crystal & symmetry & system & theory & remark & result & lab value \\
\hline
AuSb$_2$S$_2$ & P2$_1$/m & freestanding sheet, 1 layer & MS-B86bl & - & computed band gap 0.00 eV & - \\
Cd$_3$Rh$_2$ & P-3m1 & - & vdW-DF-cx & - & computed band gap 0.00 eV & - \\
ordered In$_{0.2}$Ga$_{0.4}$Al$_{0.4}$Sb & R3m & - & PBE0 & - & computed smallest direct gap 1.375 eV & - \\
AlGa$_2$Mg$_2$ & P4/mbm & - & r2SCAN & metallic, and in good metals electrons carry most of the heat & bulk over shear modulus 2.36; longitudinal sound speed 5.04 km/s; transverse sound speed 2.62 km/s; mean sound speed 2.93 km/s; Debye temperature 328 K; minimum lattice thermal conductivity 0.81 W/(m K) & - \\
VOBrCl & C2 & - & r2SCAN+U+rVV10 shifted to the HSE06 gap & - & refractive index at long wavelengths 2.22; electronic permittivity 4.93; refractive index at 589 nm 2.36; birefringence at long wavelengths 0.174; birefringence at 589 nm 0.220; Abbe number 9.1 & - \\
TlInCr2O8 & P-3m1 & - & r2SCAN & - & field gradient Vzz (Tl) -10.3 ×10²¹ V/m²; field gradient's asymmetry (Tl) 0.00; field gradient Vzz (In) -2.72 ×10²¹ V/m²; field gradient's asymmetry (In) 0.00; quadrupole coupling size (In) 50.7 MHz; highest NQR line (In) 8.46 MHz & - \\
PdY$_3$Na$_3$O$_8$ & R-3m & - & r2SCAN shifted to the HSE06 gap & - & onset of direct absorption at 1 per μm 3.74 eV; computed onset above band gap 0.52 eV; onset of direct absorption at 10 per μm 4.23 eV; direct absorption at 589 nm 0.00 per μm; efficiency of an ideal solar cell 0.5 μm thick by direct absorption 0.7 % & - \\
F-43m ZnSe(110) on F-43m ScAuSn(110) & - & - & r2SCAN+rVV10 with HSE06 band edges & - & valence offset (film less substrate) -1.81 eV; conduction offset (film less substrate) 0.37 eV & - \\
2H-WS$_2$ & - & Nb-for-W substitution ($\mathrm{Nb_{W}}$) & HSE06 & - & net spin moment (charge -1) 0 μB & - \\
C$_{18}$H$_{34}$CoN$_4$O$_{14}$ & P-1 & - & r2SCAN+rVV10 & - & distance to the next valence band of its spin 0.03 eV; distance to the valence top of the other spin 0.61 eV & - \\
Ba6P2NF3 & C2/m & - & r2SCAN+rVV10 shifted to the HSE06 gap & - & computed onset above band gap 0.21 eV; onset of direct absorption at 10 per μm 2.43 eV; direct absorption at 589 nm 4.4 per μm; efficiency of an ideal solar cell 0.5 μm thick by direct absorption 21.4 % & - \\
CaCuScS3 & P21/m & - & r2SCAN & - & energy above hull 5 meV/atom; cohesive energy 4.96 eV/atom; density 3.47 g/cm³ & - \\
Mo$_3$Nb$_5$ & P4/mmm & +1% biaxial strain in the (100) plane & r2SCAN & - & lattice constant c 13.14 Å; density 9.071 g/cm³; mean distance to the nearest neighbour 2.783 Å; shortest distance from Mo to its first shell of neighbours 2.772 Å; longest distance from Mo to its first shell of neighbours 2.815 Å; strain normal to the (100) plane -0.658 % & - \\
Rb$_3$AsCl$_6$ & P2$_1$/c & - & r2SCAN+rVV10 & - & mean electron mass 2.00 electron masses & - \\
Ba$_2$GeP$_2$ & P2$_1$/c & - & r2SCAN+rVV10 & - & lattice thermal conductivity in its best direction at 300 K by the Boltzmann equation in r2SCAN 2.41 W/(m K) & - \\
La3AgAl3Sn2 & P-62m & - & r2SCAN & - & nearest neighbours (Ag–Al) 2.84 Å; nearest neighbours (La–Ag) 3.05 Å; nearest neighbours (Al–Sn) 3.06 Å & - \\
AgMg$_{11}$Ca & C2/m & - & r2SCAN & - & colour CIELAB (L*) 93; colour CIELAB (a*) 0.00; colour CIELAB (b*) 0.00; colour CIELAB (C*) 0.00 & - \\
Rh$_2$Ca$_5$ & C2/m & - & r2SCAN & - & states at the Fermi level per eV per atom of its element (Ca 3d) 0.43; states at the Fermi level per eV per atom of its element (Rh 4d) 0.32 & - \\
pyrochlore Ru$_2$Cd$_2$O$_7$ & - & - & r2SCAN & - & largest atomic moment 1.34 μB; magnetisation 0.00 T; lead of parallel spins over the best other order -129 meV per magnetic atom & - \\
PbCaS2 & R-3m & - & WC & - & mean electron mass 0.26 electron masses & - \\
InAgSe$_2$ & R-3m & - & r2SCAN & - & computed band gap 0.00 eV & InAgSe2 (I-42d): band gap = 1.18 eV \\
MgCaPH & R-3m & +1% biaxial strain in the (0001) plane & HSE06 & - & computed smallest direct gap 3.151 eV; hole mass (harmonic mean over directions) 0.423 m_e; energy relative to the unstrained cell 1.378 meV/atom; mean in-plane stress, positive in tension 1.288 GPa & - \\
YLaRb$_2$O$_4$ & P2/m & - & vdW-DF-cx & - & energy of formation -2.93 eV per atom & - \\
InY$_7$S$_5$ & Cmcm & - & r2SCAN & - & electrons outside the atoms per formula unit 0.22 & - \\
AlZnLa & Imma & - & r2SCAN & - & permittivity at 633 nm (ε1) -5.3; permittivity at 633 nm (ε2) 27 & - \\
Cmc21 MoP2(111) on Pmc21 ScAlN2(010) [wurtzite (10-10)] & - & - & r2SCAN+rVV10 & this method failed a lab check: work of separation & work of separation 1.95 J/m² & - \\
Ba$_5$Sb$_4$ (001) & Cmce & 13.5 Å film & HSE06 & - & surface electron affinity 1.62 eV & - \\
BeHgCdTe3 & Imm2 & - & PBEsol & - & energy of formation -0.24 eV per atom & - \\
ordered ZnSn$_{0.5}$Si$_{0.5}$Sb$_{0.5}$As$_{1.5}$ & P1 & - & PBEsol & doubtful: the gap is so narrow that the bands may be inverted & hole mass (harmonic mean over directions) 0.070 m_e & - \\
Hg$_3$AsS$_4$Cl & P6$_3$mc & - & HSEsol & - & computed band gap 2.31 eV & optical gap = 2.41 eV (taken as an indirect gap, at room temperature, from a Tauc plot of absorption, on a single crystal) \\
RhMgLiF$_6$ & P4$_2$nm & - & r2SCAN & - & hole mass (in the ab plane) 30 m_e; hole mass (along c) 28 m_e & - \\
C$_{18}$H$_{18}$N$_2$S$_2$ & Cc & - & r2SCAN+rVV10 & - & energy above hull 157 meV/atom; cohesive energy 4.94 eV/atom; density 1.38 g/cm³ & - \\